Simulation summary

Within r2SCAN+U, TiMn3CaSr3O12 (space group Pma2, #28) is found to have a maximum local spin magnetic moment μ_spin within a sphere of 2.53 μB, a mean spin-splitting energy over the uppermost 1 eV of the occupied bands of 0.010 eV, an average spin splitting within 1 eV above the conduction band minimum of 0.004 eV and a stabilization energy of the best altermagnetic state over the best competing magnetic state of 0.9 meV per magnetic atom. Within r2SCAN+U, Ni2SrTeO6 (space group R3, #146) is found to have a maximum local spin magnetic moment μ_spin within a sphere of 1.70 μB. Ni2S3O12 (space group R-3, #148) was studied in r2SCAN+U, where its maximum local spin magnetic moment μ_spin within a sphere equals 1.78 μB. Within r²SCAN, In2Pd3Mn (space group P4/mmm, #123) is found to have a maximum local spin magnetic moment μ_spin within a sphere of 4.17 μB. VRh (space group Cmmm) was studied in r²SCAN, where its maximum local spin magnetic moment μ_spin within a sphere equals 0.52 μB. Within r²SCAN, Sr3CaMn2O5S2 (space group I-4m2) is found to have a maximum local spin magnetic moment μ_spin within a sphere of 3.05 μB and a stabilization energy of the best altermagnetic state over the best competing magnetic state of -24 meV per magnetic atom. PuNa2O3 (space group C2/c, #15) was studied in r2SCAN+U, where its maximum local spin magnetic moment μ_spin within a sphere equals 3.57 μB. Within r²SCAN, Cr4N (space group I41md, #109) is found to have a maximum local spin magnetic moment μ_spin within a sphere of 2.58 μB, a mean spin-splitting energy over the uppermost 1 eV of the occupied bands of 0.165 eV, an average spin splitting within 1 eV above the conduction band minimum of 0.21 eV, a max. current spin polarization P_max of 61 % and a stabilization energy of the best altermagnetic state over the best competing magnetic state of 104 meV per magnetic atom. Within r²SCAN, Zn6Au5Co (space group C2/m, #12) is found to have a maximum local spin magnetic moment μ_spin within a sphere of 1.77 μB. USb2 (space group P4/nmm, #129) was studied in r2SCAN+rVV10, where its maximum local spin magnetic moment μ_spin within a sphere equals 2.26 μB. As measured, USb2 (P4/nmm) has an ordered moment of 1.88 μB (for U). Within r²SCAN, PuSe (space group R-3m, #166) is found to have a maximum local spin magnetic moment μ_spin within a sphere of 5.09 μB. RuFeLa (space group Imma, #74) was studied in r²SCAN, where its maximum local spin magnetic moment μ_spin within a sphere equals 2.94 μB and its stabilization energy of the best altermagnetic state over the best competing magnetic state equals -159 meV per magnetic atom. Within r2SCAN+U, CoAc2PbO6 (space group P21/c, #14) is found to have a maximum local spin magnetic moment μ_spin within a sphere of 2.60 μB and a stabilization energy of the best altermagnetic state over the best competing magnetic state of -1.4 meV per magnetic atom. Ir2NiF8 (space group C2/m, #12) was studied in r2SCAN+U, where its maximum local spin magnetic moment μ_spin within a sphere equals 1.76 μB. Within r²SCAN, Pt5Ni2Ta (space group Pbam, #55) is found to have a maximum local spin magnetic moment μ_spin within a sphere of 0.57 μB and a stabilization energy of the best altermagnetic state over the best competing magnetic state of -18 meV per magnetic atom. Within r²SCAN, SnCr2Na2Se6 (space group C2/m, #12) is found to have a maximum local spin magnetic moment μ_spin within a sphere of 2.91 μB. Within r²SCAN, AlZnMn2 (space group P4/mmm, #123) is found to have a maximum local spin magnetic moment μ_spin within a sphere of 3.51 μB and a stabilization energy of the best altermagnetic state over the best competing magnetic state of -111 meV per magnetic atom. Within r²SCAN, In2Cu2PdCoZr2 (space group P-4m2, #115) is found to have a maximum local spin magnetic moment μ_spin within a sphere of 1.66 μB. Within r²SCAN, Sc14HfIn (space group P4/mmm) is found to have a maximum local spin magnetic moment μ_spin within a sphere of 0.75 μB. Within r2SCAN+rVV10, BaN (space group C2/m, #12) is found to have a maximum local spin magnetic moment μ_spin within a sphere of 0.23 μB. MoTiF6 (space group C2/m, #12) was studied in r2SCAN+U, where its maximum local spin magnetic moment μ_spin within a sphere equals 1.73 μB. Within r²SCAN, Y2Fe2Ir3B4 (space group Fmmm) is found to have a maximum local spin magnetic moment μ_spin within a sphere of 2.29 μB and a stabilization energy of the best altermagnetic state over the best competing magnetic state of -137 meV per magnetic atom. Mg4ScY5 (space group P4/mmm, #123) was studied in r²SCAN, where its maximum local spin magnetic moment μ_spin within a sphere equals 0.40 μB. β-CuB4O7 was studied in r²SCAN, where its maximum local spin magnetic moment μ_spin within a sphere equals 0.72 μB.